compound; symmetry; case; experimental value; functional; remark; cell volume per atom [Å³ per atom]
tetragonal FeS; P4/nmm, No. 129; under uniaxial strain of +1% in the [100] direction; unstrained FeS (P4/nmm): volume = 17.03 Å³/atom (298 K, diffraction); HSE06+D3(BJ); -; 14.8
monoclinic Cu2Se; P2_1/c, No. 14; -; Cu2Se (F-43m): volume = 16.60 Å³/atom (diffraction); r²SCAN+rVV10; -; 16.3
Sr2Ca2Bi2Se; I4/mmm; -; -; WC; -; 34.7
tetragonal YAlO2S; P4mm, No. 99; -; -; PBEsol; -; 14.4
tetragonal BaTa16Re6As4; P4/mmm, No. 123; -; -; r²SCAN+rVV10; -; 18.3
monoclinic Ni3AgSn2Bi; Cm, No. 8; -; -; PBEsol; -; 17.5
orthorhombic Ta3Ag2; Fmmm, No. 69; -; -; EAM (force field); doubtful: it relaxed to a cell whose proportions differ from the given one's by over 8%; 18.3
triclinic ZnCd5S4Te2; P1, No. 1; -; -; r2SCAN; -; 27.2
orthorhombic Sc3MnPd2; Pmmm, No. 47; -; -; r2SCAN; -; 18.2
LiLuF4; I41/a; started as C2/c; -; SevenNet-0+D3(BJ) (machine-learned potential); -; 11.5
Sr8Ir4CoPt3; R3m; -; -; r2SCAN; -; 33.3
CsTlHfF6; P312; -; -; r2SCAN; -; 23.6